Within r²SCAN, B1 holmium monoselenide is found to have an E_f of -1.99 eV/atom.
Ge2Mg2Th (space group P4/mmm, no. 123) was studied in r²SCAN, where its E_f equals -0.53 eV/atom.
Within PBE+D3(BJ), LaBiO2I2 (space group P4mm) is found to have an E_f of -2.06 eV/atom.
delta-hafnium(III) nitride was studied in r²SCAN, where its E_f equals -1.92 eV/atom. When HfN (Fm-3m) is measured, the formation enthalpy is -374 kJ/mol, or -1.938 eV/atom (298 K).
Within vdW-DF3-opt2, F5Hg3NbO (space group Cm, no. 8) is found to have an E_f of -2.07 eV/atom.
Cu2NaS2 (space group P-3m1, no. 164) was studied in r²SCAN, where its E_f equals -0.64 eV/atom.
F6FeLi (space group P4_2nm, no. 102) was studied in r2SCAN+U, where its E_f equals -2.18 eV/atom.
CuMnNi2 (space group I4/mmm, no. 139) was studied in GGA-PBE, where its E_f equals -0.04 eV/atom.
Br5InSn2 (space group P2_1/c, no. 14) was studied in r2SCAN+rVV10, where its E_f equals -0.81 eV/atom.
Within GGA-PBE, S2TlY (space group R-3m, no. 166) is found to have an E_f of -1.52 eV/atom.
Within r²SCAN, HRhSc (space group Pmma, no. 51) is found to have an E_f of -0.80 eV/atom.
Within r²SCAN, B1 yttrium monoarsenide is found to have an E_f of -1.82 eV/atom. Experiment gives it a formation enthalpy of -77.4 kcal/mol (NaCl structure).
Within r2SCAN+U, Cs2F6KSb (space group R3m, no. 160) is found to have an E_f of -2.81 eV/atom.
Within r²SCAN, BCTh (space group Cmcm, no. 63) is found to have an E_f of -0.53 eV/atom.
cobalt(III) oxide hydroxide (CoO(OH)) (space group Pmn2_1, no. 31) was studied in r²SCAN, where its E_f equals -1.23 eV/atom.
Within GGA-PBEsol, AuPdSn8 (space group C222, no. 21) is found to have an E_f of -0.21 eV/atom.